First-principles data

formula & symmetry & system & functional & result & experimental value \\
\hline
MoRu2Al & Fm-3m & - & AM05 & volume 13.9 Å³ per atom & - \\
Li & Im-3m & at 0.5 GPa & DFT (PBEsol) & electron-phonon coupling constant λ 0.488; electrons' mean free path at 300 K 11.30 nm & Li (phase not stated) at ambient pressure: electron–phonon coupling constant = 0.45 (point-contact (transport-like) lambda, free-electron model, point-contact spectroscopy) \\
ceria (CeO2) & Fm-3m & +1% uniaxial strain along [111] & DFT (PBEsol) & theoretical smallest direct gap 2.042 eV & unstrained CeO2 (cubic fluorite, Fm-3m): smallest direct gap = 3.27 eV (powder, UV-vis absorption) \\
CaFe2Si2 & I4/mmm & - & DFT (PBE) & largest atomic moment 0.85 μB; magnetisation 0.25 T; size of the spin polarisation at Fermi level 47 %; lead of parallel spins over the best other order 3 meV per magnetic atom & - \\
CoCuAl2 & Fm-3m & in the RhCuAl2 lattice & WC & theoretical band gap 0.00 eV & - \\
CsCl & Pm-3m & -4.5% biaxial strain in the (110) plane & DFT-LDA & lowest optical phonon at the zone centre (negative if imaginary) 100.4 cm⁻¹; mean electronic relative permittivity 3.294 & unstrained CsCl (CsCl type, Pm-3m): electronic permittivity = 2.6 (infrared reflectivity oscillator fit) \\
Nb2IrPtSn2 & R3m & - & DFT-LDA & density 11.53 g/cm³; states at Fermi level 1.34 per eV per atom & - \\
AcPd3H & Pm-3m & - & r2SCAN meta-GGA & magnetic moment 0.00 μB per atom & - \\